Ca2AlTaO6 [P21/c] | SevenNet-l3i5 (machine-learned potential) | G$_{H}$: 92.33 GPa | E$_{VRH}$: 236.2 GPa | Hill-averaged Poisson ratio: 0.279 | isotropic aggregate V$_{P}$: 7.337 km/s | isotropic aggregate V$_{S}$: 4.062 km/s | elastic Debye temperature θ$_{D}$: 598.7 K
Ag1 S2 Y1 [P3m1] | PET-MAD-S 1.6+D3(BJ) (machine-learned potential) | G$_{H}$: 17.04 GPa | E$_{VRH}$: 47.06 GPa | elastic tensor component C$_{11}$: 111.3 GPa | elastic tensor component C$_{12}$: 44.61 GPa | elastic tensor component C$_{13}$: 45.64 GPa | elastic tensor component C$_{33}$: 99.32 GPa
ordered Mg$_{0.5}$Zn$_{0.5}$Sc [Fm$\bar{3}$m] | SevenNet-l3i5 (machine-learned potential) | G$_{H}$: 16.67 GPa | E$_{VRH}$: 45.40 GPa | elastic tensor component C$_{11}$: 64.94 GPa | elastic tensor component C$_{12}$: 49.78 GPa | elastic tensor component C$_{44}$: 28.03 GPa | Hill-averaged Poisson ratio: 0.362
zircon-type LuPO$_{4}$ | PBEsol | G$_{H}$: 72.16 GPa | E$_{VRH}$: 187.8 GPa | elastic tensor component C$_{11}$: 294.4 GPa | elastic tensor component C$_{12}$: 33.23 GPa | elastic tensor component C$_{13}$: 104.2 GPa | elastic tensor component C$_{33}$: 381.4 GPa; vs experimental value: shear modulus 73.3 GPa (Hill average of elastic constants measured by Brillouin scattering), Young's modulus 192.1 GPa (Hill average of elastic constants measured by Brillouin scattering), C11 320 GPa (Brillouin scattering), C12 36 GPa (Brillouin scattering), C13 115 GPa (Brillouin scattering), C33 382 GPa (Brillouin scattering)
Co1 Fe4 Ni1 Pt6 [P4/mmm], 1 + 1 superlattice | PET-OMat-S (machine-learned potential) | G$_{H}$: 86.60 GPa | E$_{VRH}$: 222.9 GPa | elastic tensor component C$_{11}$: 325.6 GPa | elastic tensor component C$_{12}$: 51.51 GPa | elastic tensor component C$_{13}$: 137.3 GPa | elastic tensor component C$_{33}$: 267.3 GPa
Ba1 Ca2 S3 [Immm] | PET-OMat-S (machine-learned potential) | G$_{H}$: 22.35 GPa | E$_{VRH}$: 57.14 GPa | Hill-averaged Poisson ratio: 0.279 | isotropic aggregate V$_{P}$: 4.844 km/s | isotropic aggregate V$_{S}$: 2.684 km/s | elastic Debye temperature θ$_{D}$: 293.2 K
stannite-type Cu$_{2}$CdSnS$_{4}$ | PBEsol | G$_{H}$: 25.20 GPa | E$_{VRH}$: 67.96 GPa | elastic tensor component C$_{11}$: 95.10 GPa | elastic tensor component C$_{12}$: 66.60 GPa | elastic tensor component C$_{13}$: 63.87 GPa | elastic tensor component C$_{33}$: 93.87 GPa
Ag1 Au7 Pd2 Pt1 [Cm] | EAM (force field) | G$_{H}$: 33.17 GPa | E$_{VRH}$: 93.25 GPa | Γ-point frequency of the computational cell's topmost phonon branch: 153.5 1/cm | ΔE$_{mix}$ vs. C2/m Pd$_{2}$Au$_{8}$Ag and C2/m Pd$_{2}$Pt$_{8}$Ag: 46.26 meV atom⁻¹ | Hill-averaged Poisson ratio: 0.405 | isotropic aggregate V$_{P}$: 3.450 km/s
PtAgCu3 [R3m] | MACE-MPA-0 (machine-learned potential) | G$_{H}$: 50.48 GPa | E$_{VRH}$: 135.7 GPa | elastic tensor component C$_{11}$: 248.0 GPa | elastic tensor component C$_{12}$: 118.3 GPa | elastic tensor component C$_{13}$: 89.69 GPa | elastic tensor component C$_{33}$: 217.6 GPa
Ru1 Si1 Zr1 [Pnma] | PBEsol | G$_{H}$: 82.33 GPa | E$_{VRH}$: 216.7 GPa | Hill-averaged Poisson ratio: 0.316 | isotropic aggregate V$_{P}$: 6.302 km/s | isotropic aggregate V$_{S}$: 3.268 km/s | elastic Debye temperature θ$_{D}$: 433.8 K
Ca1 Cl1 N1 Sr1 [P6$_{3}$mc] | PET-MAD-S 1.6 (machine-learned potential) | G$_{H}$: 36.44 GPa | E$_{VRH}$: 89.55 GPa | elastic tensor component C$_{11}$: 110.5 GPa | elastic tensor component C$_{12}$: 33.41 GPa | elastic tensor component C$_{13}$: 24.00 GPa | elastic tensor component C$_{33}$: 111.8 GPa
Ag3 Ir3 Ru2 [Pmm2] | SevenNet-l3i5 (machine-learned potential) | G$_{H}$: 37.54 GPa | E$_{VRH}$: 104.8 GPa | Hill-averaged Poisson ratio: 0.395 | isotropic aggregate V$_{P}$: 3.822 km/s | isotropic aggregate V$_{S}$: 1.591 km/s | elastic Debye temperature θ$_{D}$: 215.3 K